Calculations on AlB2-type BaGa₂ with DFT-r2SCAN yield a highest phonon energy of 25 meV. With DFT-r2SCAN, we obtain for Bi₂VSbO₈ (P2/c, no. 13) (superlattice, 2/2 stacking) a volume of 13 Å³/atom. With DFT-r2SCAN, we obtain for aluminium arsenate (AlAsO₄) (I4̄, no. 82) a volume of 16 Å³/atom. Experiment gives AlAsO4 (P3121) a volume of 13.63 Å³/atom (293 K, diffraction). With DFT-r2SCAN, we obtain for La₂CuIn intermetallic (P4/mmm, no. 123) an absorption of a small sphere in water (400 to 700 nm) of 19 μm²/μm³ and an absorption of a small sphere in water (700 to 1350 nm) of 5.2 μm²/μm³. Calculations on the Sb self-interstitial (Sbᵢ) in CsSbH₂Cl₈ (P1̄, no. 2) with r2SCAN+rVV10 with HSE06 band edges (remark: further charges may be stable) yield a zero phonon line (hole capture at charge 0) of 1.97 eV, a relaxation energy (hole capture at charge 0) of 0.70 eV, a mean phonon energy (hole capture at charge 0) of 29 meV, a lower bound on the Huang Rhys factor (hole capture at charge 0) of 23.8, a classical barrier to nonradiative capture (hole capture at charge 0) of 0.57 eV and an emission peak if radiative (hole capture at charge 0) of 1.27 eV. With MACE-MPA-0 (machine-learned potential), we obtain for RbKNaReO₄ (I4̄, no. 82) an energy of formation of -1.8 eV/atom. With r2SCAN+U+rVV10, we obtain for CoMn2Br6 (C2/m) a quadrupole coupling size (Mn) of 22.1 MHz and a highest NQR line (Mn) of 6.64 MHz. Calculations on the cesium cadmium thorium oxide Cs₂CdThO₄ (P2/m, no. 10) with DFT-r2SCAN yield a distance to the next valence band of 0.00 eV. Calculations on Ti₃W intermetallic (Pm3̄n, no. 223) with DFT-HSE06 yield a calculated band gap of 0.0 eV. With r2SCAN shifted to the HSE06 gap, we obtain for CsAu (Cmcm) a calculated onset above band gap of 0.15 eV, an onset of direct absorption at 10 per μm of 1.50 eV and an efficiency of an ideal solar cell 0.5 μm thick by direct absorption of 7.1 %. With PET-OMat-S (machine-learned potential), we obtain for Li₂GeSe₃ (Imm2, no. 44) (remark: without LO-TO splitting) a top optical phonon of 344 cm-1. Calculations on p-type conduction in calcium gold fluoride CaAu₂F₈ (I422, no. 97) with HSE06 + spin-orbit coupling yield a Seebeck coefficient at 600 K (doping 1e+18 per cm³) of 845 μV/K, a Seebeck coefficient at 600 K (doping 1e+19 per cm³) of 646 μV/K, a Seebeck coefficient at 600 K (doping 1e+20 per cm³) of 448 μV/K and a Seebeck coefficient at 600 K (doping 1e+21 per cm³) of 253 μV/K. With DFT-HSE06, we obtain for Li on Ga's site next to Mg on Ga's site in wurtzite GaN (P63mc) (remark: the host may rearrange around Li_Ga–Mg_Ga(0)) a transition level above valence band (0/-1) of 0.78 eV and a transition level below conduction band (0/-1) of 2.42 eV. Calculations on the (20-1) surface of Na2RuTaO6 (P21/c) with DFT-r2SCAN yield a surface energy of 1.1 J/m2. Calculations on Sr2ZnO2I2 (C2/m) with r2SCAN-L (remark: doubtful) yield a hole mass (harmonic mean over directions) of 1.593 m_e. Calculations on CsSn2VBr8 (P-1) with r2SCAN+U+rVV10 yield an energy above hull of 43 meV/atom, a density of 4.41 g/cm³ and a formation energy with spin-orbit coupling of -1.111 eV/atom.